Computed values

Task: estimate the hybrid DFT (HSE06) result for a configurationally random alloy of SrAgₓCu₁₋ₓSF (x = 0.233) (space group P4/nmm, tetragonal).
Answer: calculated Eg^SOC 2.65 eV and calculated band gap bowing parameter 0.42 eV

Task: estimate the DFT (r2SCAN) result for Au₅Ga₂Bi₂ (space group P1̄, triclinic).
Answer: calculated Eg^SOC 0.00 eV

Q: What does hybrid DFT (HSE06) give for a configurationally random alloy of CaₓMg₁₋ₓO (x = 0.754) (space group Fm3̄m, cubic)?
A: The calculated Eg^SOC is 5.67 eV, the calculated minimum direct energy gap is 5.86 eV and the calculated band gap bowing parameter is 5.39 eV.

Q: What does DFT (r2SCAN) give for Ca₂Pt₆B (space group Fm3̄m, cubic)?
A: The calculated Eg^SOC is 0.00 eV.

Q: What does DFT (r2SCAN) give for CaCuSn2 (space group Cmcm)?
A: The calculated Eg^SOC is 0.00 eV.

Task: estimate the DFT (r2SCAN) result for La₂Rh₂Ir₅ (space group R3̄m, rhombohedral).
Answer: calculated Eg^SOC 0.00 eV

Task: estimate the hybrid DFT (HSE06) result for LaTeS (space group P4/nmm, tetragonal).
Answer: calculated Eg^SOC 0.00 eV

Task: estimate the DFT (r2SCAN) result for Ta2Ni2GeSi (space group Pmc21).
Answer: calculated Eg^SOC 0.00 eV

Q: What does DFT (r2SCAN) give for Sr₂Ni₂Sn₂N (space group C2/m, monoclinic)?
A: The calculated Eg^SOC is 0.00 eV.

Task: estimate the DFT (r2SCAN) result for CaTiPt (space group P4/nmm, tetragonal).
Answer: calculated Eg^SOC 0.00 eV

Q: What does DFT (r2SCAN) give for PdIn₆Sn₂ (space group Amm2, orthorhombic)?
A: The calculated Eg^SOC is 0.00 eV.

Q: What does DFT (r2SCAN) give for Mg4Au2In5 (space group P2/m)?
A: The calculated Eg^SOC is 0.00 eV.

Task: estimate the hybrid DFT (HSE06) result for Ba₅In₂O₂ (space group C2/m, monoclinic).
Answer: calculated Eg^SOC 0.00 eV

Task: estimate the hybrid DFT (HSE06) result for a configurationally random alloy of LaLuₓSc₁₋ₓO₃ (x = 0.25) (space group Pnma, orthorhombic).
Answer: calculated Eg^SOC 5.62 eV, calculated band gap bowing parameter 0.62 eV and band gap bowing with SOC 1.59 eV

Q: What does hybrid DFT (HSE06) give for a random alloy of InAs0.111Sb0.889 (space group F-43m)?
A: The calculated Eg^SOC is 0.09 eV and the calculated band gap bowing parameter is 0.66 eV.

Q: What does DFT (r2SCAN) give for Fe₄Co₃Ir (space group P4/mmm, tetragonal)?
A: The calculated Eg^SOC is 0.00 eV.

Q: What does DFT (r2SCAN) give for TiTa₂AlC₂ (space group P6₃/mmc, hexagonal)?
A: The calculated Eg^SOC is 0.00 eV.

Q: What does hybrid DFT (HSE06) give for SrNiPdBi₂ (space group P2₁/m, monoclinic)?
A: The calculated Eg^SOC is 0.00 eV.

Task: estimate the DFT (r2SCAN) result for Y₃Fe₃Bi (space group P6₃/m, hexagonal).
Answer: calculated Eg^SOC 0.00 eV

Experiment gives TiS2 (P-3m1) a band gap of 0.3 eV (give or take 0.1, an indirect gap, at an unstated temperature, by angle-resolved photoemission, on a nearly stoichiometric sample).
Q: What does hybrid DFT (HSE06) give for titanium(IV) sulfide (space group P6₃mc, hexagonal)?
A: The calculated Eg^SOC is 0.68 eV.

Task: estimate the hybrid DFT (HSE06) result for Mg₁₆Zr₇SbO₃₂ (space group P2/m, monoclinic).
Answer: calculated Eg^SOC 2.31 eV

Task: estimate the DFT (r2SCAN) result for La₂Pd₄ZnSb₃ (space group P4̄m2, tetragonal).
Answer: calculated Eg^SOC 0.00 eV

Q: What does hybrid DFT (HSE06) give for a configurationally random alloy of Ba₄Nb₀.₅Ta₁.₅O₉ (space group P6₃/m, hexagonal)?
A: The calculated Eg^SOC is 5.41 eV and the calculated band gap bowing parameter is 0.49 eV.

Q: What does DFT (r2SCAN) give for LaIr₃Al₂ (space group P6/mmm, hexagonal)?
A: The calculated Eg^SOC is 0.00 eV.

Task: estimate the hybrid DFT (HSE06) result for a random alloy of Si0.933Sn0.067 (space group Fd-3m).
Answer: calculated Eg^SOC 1.04 eV

Q: What does DFT (r2SCAN) give for Ag4Au3Zn (space group C2/m)?
A: The calculated Eg^SOC is 0.00 eV.

Task: estimate the hybrid DFT (HSE06) result for a configurationally random alloy of TiₓZr₁₋ₓO₂ (x = 0.875) (space group Pbca, orthorhombic).
Answer: calculated Eg^SOC 3.99 eV and calculated band gap bowing parameter 0.72 eV

Task: estimate the DFT (r2SCAN) result for Ca₃PtIn₃Ge₂ (space group P6̄2m, hexagonal).
Answer: calculated Eg^SOC 0.00 eV

Q: What does DFT (r2SCAN) give for Cu₃AmTe₃ (space group R3̄, rhombohedral)?
A: The calculated Eg^SOC is 0.00 eV.

Task: estimate the DFT (r2SCAN) result for Ta₄V₃ (space group P6/mmm, hexagonal).
Answer: calculated Eg^SOC 0.00 eV

Q: What does DFT (r2SCAN) give for Eu₃Pt₂ (space group R3̄, rhombohedral)?
A: The calculated Eg^SOC is 0.00 eV.

Task: estimate the DFT (r2SCAN) result for La₃Ag₄Au₄ (space group Immm, orthorhombic).
Answer: calculated Eg^SOC 0.00 eV